Calculated properties

Within r2SCAN + SOC, Ra3Sc4O9 (R-3m, no. 166) is found to have an energy separation of the spin-split valence bands of 0.00 meV, a linear-in-k valence-band spin-splitting parameter of 0.00 eV Å, a spin-splitting energy ΔE (CB) of 0.00 meV and a spin-splitting parameter α of the conduction band of 0.00 eV Å. Within r2SCAN+rVV10, Ba7AgGa5Se15 (P31c) is found to have a G-modulus of 15.1 GPa, a Young's modulus of 39.5 GPa, a Poisson's ratio σ of 0.31, a density ρ of 5.32 g/cm^3, a B of 34.2 GPa and an elastic anisotropy (universal index) of 0.46. Within r2SCAN meta-GGA, magnesium selenate (Cmcm, no. 63) is found to have a mean Bader atomic volume of magnesium of 4.8 Å³, a mean Bader atomic volume of selenium of 8.0 Å³ and a mean Bader atomic volume of oxygen of 14.9 Å³. Mg3In5 (I4/mmm, no. 139) was studied in r2SCAN meta-GGA, where its In 5s electron count per atom (filled states) equals 1.4, its centroid of the occupied In 5s PDOS (EF = 0) equals -5.13 eV, its In 5p electron count per atom (filled states) equals 2.4 and its centroid of the occupied In 5p PDOS (EF = 0) equals -3.26 eV. KGdBeF6 (P21/m, no. 11) was studied in r2SCAN meta-GGA, where its E_above_hull equals 0.0 meV atom⁻¹, its E_coh per atom equals 5.40 eV/atom and its density ρ equals 4.37 g/cm^3. Within r2SCAN+rVV10, cubic Nb3Sn (111)/trigonal TiTe2 (0001) is found to have a work of interfacial separation of 1.90 J m⁻², a shortest interatomic distance across the interface of 2.80 Å and a ΔΦ (film relative to the substrate) of -1.27 eV. As measured, BaAu2 (P6/mmm) has a volume of 27.44 Å³/atom (diffraction). Within MACE-MPA-0 (machine-learned potential), BaAu2 (P6/mmm, no. 191) is found to have an average volume per atom of 29.6 A^3/atom. When PbS (Fm-3m) is measured, the surface electron affinity is 4.6 eV (300 K). Within GGA-PBEsol, a lead(II) sulfide(11-20) slab (P63/mmc, no. 194) (12.2 Å film) is found to have a CBM depth below vacuum of 3.82 eV.